DFT results

Compound; Symmetry; Case; experimental value; Theory; Remark; Result
CsFeSe₂; C2/c, No. 15; -; -; r2SCAN; -; magnetization M 0.00 μB/atom
Rb₂LiNp₂Se₆; C2/m, No. 12; -; -; r2SCAN+rVV10; -; splitting between the top valence band and the next same-spin band 0.13 eV
WO₃; Cc, No. 9; (021) surface; -; r2SCAN; -; specific surface energy 0.69 J m-2
Ra₂AuInO₄; P4/mmm, No. 123; (110) in-plane biaxial strain of -0.75%; -; PET-MAD-S 1.6 (machine-learned potential); -; lowest ω_opt(Γ) (< 0 if imaginary) 46.36 1/cm
La₁₁Y₅O₂₄; C2, No. 5; (001) surface, terminated by LaO₂ over Y₂O₂, LaO₂ and LaO₂, from the bulk band edges; -; r2SCAN; -; surface ionization potential (IP) 4.78 eV
Na₃Ca₂MoO₆; C2/m, No. 12; -; -; r2SCAN+U; -; "magnitude of the Mo quadrupole coupling constant 2.46 MHz; highest Mo NQR frequency 0.737 MHz"
NaAg₃Sr₆Te₁₄; P6₃/mcm, No. 193; temperature: 300; -; Boltzmann equation in PET-MAD, on a structure that the potential relaxed and DFT didn't; -; "average lattice thermal conductivity at 300 K from the Boltzmann transport equation with a machine-learned potential 0.38 W/mK; lattice thermal conductivity along the most conductive direction at 300 K from the Boltzmann transport equation with a machine-learned potential 0.52 W/mK; lattice thermal conductivity along the least conductive direction at 300 K (BTE, machine-learned potential) 0.31 W/mK; ratio of κ_L along the most conductive direction to that along the least conductive at 300 K (Boltzmann transport, ML interatomic potential) 1.65; average lattice thermal conductivity without isotope scattering at 300 K from the Boltzmann transport equation with a machine-learned interatomic potential 0.38 W/mK; phonon ⟨Γ/ω⟩ at 300 K (MLIP, BTE) 6.97 %"
Pd5B; P21/c; -; -; r2SCAN; -; "single-crystal elastic constant C44 42.4 GPa; single-crystal elastic constant C55 45.8 GPa; single-crystal elastic constant C66 46.5 GPa; single-crystal elastic constant C15 4.8 GPa; single-crystal elastic constant C25 -5.3 GPa; single-crystal elastic constant C35 -6.8 GPa"
Zn(HSeO₃)₂·2H₂O; P2₁/c, No. 14; -; -; r2SCAN+rVV10; -; "V_zz(Zn) 1.88 ×10²¹ V/m²; electric field gradient asymmetry η at the zinc nucleus 0.62; magnitude of the Zn quadrupole coupling constant 5.54 MHz; highest Zn NQR frequency 1.56 MHz; V_zz(Se) -37.0 ×10²¹ V/m²; electric field gradient asymmetry η at the selenium nucleus 0.35"
Mg₂Sn₂AsP₃; C2, No. 5; -; -; GW (G0W0@r2SCAN); -; calculated energy gap 2.11 eV
MgZrAg; -; (110) film, about 12 Å thick (on the ordered crystal's own axes), with Zn for the outermost Ag; -; r2SCAN; -; average DOS within approximately ±0.2 eV of the Fermi level 0.604 states/eV per atom
CsLu(O₂)₂; I4₁/a, No. 88; -; -; r2SCANh; -; calculated energy gap 4.73 eV
YAgSeS; P3m1, No. 156; (0001) in-plane biaxial strain of +0.5%; -; CHGNet 0.3.0 (machine-learned potential); -; "strain energy per atom 0.168 meV per atom; mean biaxial stress (tension positive) 0.207 GPa"
monoclinic AlNbO₄; C2/m, No. 12; substitutional vanadium impurity at the niobium site; -; r2SCAN with HSE06 band edges; Its formation energy is below zero at every Fermi level, so either the crystal takes up this defect in bulk, or a competing phase that would limit it isn't listed; "number of unpaired electrons in the +1 charge state 1; number of unpaired electrons in the 0 charge state 0.00; number of unpaired electrons in the -1 charge state 1"
CaMg(AsO4)F; C2/c; Mo on As's site, in the growth that favours it most; -; r2SCAN with HSE06 band edges; -; defect formation enthalpy with the Fermi energy at midgap -0.14 eV
La3CTe; P21/m; -; -; r2SCAN+rVV10; -; "V_zz(C) -0.48 ×10²¹ V/m²; electric field gradient asymmetry η at the carbon nucleus 0.96; V_zz(Te) -6.21 ×10²¹ V/m²; electric field gradient asymmetry η at the tellurium nucleus 0.66"
TlAuH₂F₈; P-1, No. 2; -; -; r2SCAN+rVV10; -; effective mass of electrons 0.68 mₑ
YCo5; P6/mmm; -; volume = 14.06 Å³/atom (diffraction); r2SCAN; -; atomic volume 13.7 Å3/atom
ZrZn2Sb; I-4m2; (100) surface, 4.0 Å film; -; PBEsol; -; vacuum work function 4.29 eV
LaRu₂PN; Cmcm, No. 63; -; -; r2SCAN; -; formation energy from the elements -0.90 eV per atom
VSeS; Pm, No. 6; treated as non-magnetic; -; rev-vdW-DF2; -; "lattice parameter a 5.604 Å; unit-cell edge length b 3.236 Å; unit-cell edge length c 12.11 Å; mass density 4.977 g/cm3; average nearest-neighbor distance ⟨d_NN⟩ 2.377 Å"
ScPt2Ga7; I4/mmm; neutral Sc-on-Ga antisite (10-fold site), 30-atom cell, from the pure elements; -; optPBE-vdW; doubtful: it includes the strain energy of another functional's geometry; formation energy -1.10 eV
rock-salt CaTe; Fm-3m; -; density = 4.33 g/cm³ (B1), bulk modulus = 41.8 GPa (rocksalt); r2SCAN+rVV10; -; "shear modulus μ 27.4 GPa; Young's modulus 67.5 GPa; Poisson ratio 0.23; mass density 4.35 g/cm3; modulus of hydrostatic compression 41.6 GPa; universal anisotropy factor A_U 0.58"
NaMn5Cl12; C2/m; -; -; r2SCAN+U+rVV10; -; magnetization 0.68 T